First-principles data

When Na4SmTm3Te8 [R-3m] is calculated with r2SCAN+rVV10, the average volume per atom is 30.7 A^3/atom. When GaHg2CuTe4 [I-4] is calculated with r2SCAN+rVV10, the shear modulus G is 19.1 GPa, the Young's modulus of elasticity is 50.9 GPa, the Poisson's ratio is 0.33, the density ρ is 7.11 g cm⁻³, the K is 49.7 GPa and the universal anisotropy is 0.93. We ran r²SCAN on LaPt3Ga2 [P6/mmm] and found that its mean atoms-in-molecules (AIM) basin volume for La is 21.0 Å³, its mean atoms-in-molecules (AIM) basin volume for Pt is 21.4 Å³ and its mean atoms-in-molecules (AIM) basin volume for Ga is 12.3 Å³. We ran vdW-DF3-opt2 on cubic silicon hexaboride and found that its average volume per atom is 10.0 A^3/atom. Experiment gives it a volume of 10.06 Å³/atom (diffraction).